Computed values

* BaCaBeSb2 [Cmc21], at 1 GPa: DFT (r2SCAN) mean atomic volume 29.4 Å³ per atom
* tetragonal LaRh₂B₂C [No. 139]: DFT (PBEsol) mean atomic volume 12.7 Å³ per atom
* α-Na₂PtO₃: DFT (r2SCAN) mean atomic volume 11.2 Å³ per atom; vs lab value: volume 11.23 Å³/atom (diffraction)
* monoclinic Pb₃Se₄ [No. 12]: r2SCAN+rVV10 mean atomic volume 29.9 Å³ per atom
* C5H8N2O4S [P21/c]: r2SCAN+rVV10 mean atomic volume 9.2 Å³ per atom; vs lab value: volume 9.71 Å³/atom (120 K, diffraction)
* hexagonal InTaSe₂ [No. 187]: DFT (r2SCAN) mean atomic volume 23.9 Å³ per atom
* tetragonal Li₂LaAlO₄ [No. 121]: optB88-vdW mean atomic volume 11.5 Å³ per atom
* monoclinic PdSnSe₃ [No. 12]: r2SCAN+rVV10 mean atomic volume 26.5 Å³ per atom
* cubic Li₂S: r2SCAN+D3 mean atomic volume 14.9 Å³ per atom; vs lab value: volume 15.62 Å³/atom (diffraction)
* tetragonal Ba₂SnTiO₆ [No. 123], space group Pmm2 prior to optimization: DFT-LDA mean atomic volume 13.0 Å³ per atom
* hexagonal CaYGa₄ [No. 191]: DFT (r2SCAN) mean atomic volume 21.9 Å³ per atom
* orthorhombic TeI₃Cl [No. 31]: r2SCAN+rVV10 mean atomic volume 39.7 Å³ per atom
* scheelite-type CaWO₄: DFT (PBEsol) mean atomic volume 12.8 Å³ per atom; vs lab value: volume 13.03 Å³/atom (diffraction)
* Sc3GaO [Pmmm]: MACE-MPA-0 (machine-learned potential) mean atomic volume 17.1 Å³ per atom
* monoclinic TlCu₂SeS₂ [No. 9]: DFT (r2SCAN) mean atomic volume 21.4 Å³ per atom
* Rb2TeS4 [C2/m]: r2SCAN+rVV10 mean atomic volume 28.8 Å³ per atom